With GGA-PBEsol, we obtain for MgCu2-type YNi₂ a calculated bandgap energy of 0.00 eV.

With r²SCAN, we obtain for La10Dy2Al3Sn (P4/mmm) (remark: 4f levels left out) a calculated bandgap energy of 0.00 eV.

Calculations on La₂ZrS₅ (Pnma) with HSE yield a calculated bandgap energy of 1.87 eV.

With r²SCAN, we obtain for Mn₃Ni₈ZnAl₄ (P4/mmm) a calculated bandgap energy of 0.00 eV.

Calculations on a two-dimensional crystal of GeBi₂Se₂Te₂ (R3m) (1 layer) with GGA-PBE yield a calculated bandgap energy of 0.68 eV.

Calculations on rock-salt NaBr (Fm-3m) with HSE06@PBE yield a calculated bandgap energy of 5.31 eV. Experimentally, it has a band gap of 7.1 eV.

Calculations on galena (lead monosulfide) (at 4 GPa) with LAK yield a calculated bandgap energy of 1.08 eV. As measured, PbS (Fm-3m) at ambient pressure has a band gap of 0.41 eV (direct).

With r²SCAN+rVV10, we obtain for Co3Te4 (C2/m) a calculated bandgap energy of 0.00 eV.